CsCl-type LaCd (Pm-3m), at 3 GPa
functional: PBEsol
volume: 27.2 Å³/atom
measured: LaCd (Pm-3m) at ambient pressure: volume 29.66 Å³/atom (diffraction)

LuSF (P4/nmm)
functional: r²SCAN
volume: 15.3 Å³/atom
measured: LuSF (R-3m): volume 18.72 Å³/atom (diffraction)

orthorhombic Cs2O (Pnma)
functional: r²SCAN
energy of formation: -1.08 eV/atom
measured: Cs2O (R-3m): formation enthalpy -82.1 kcal/mol (298 K)

tetragonal WVC (I-4m2)
functional: r²SCAN
lowest optical phonon at the zone centre (negative if imaginary): 117.8 cm⁻¹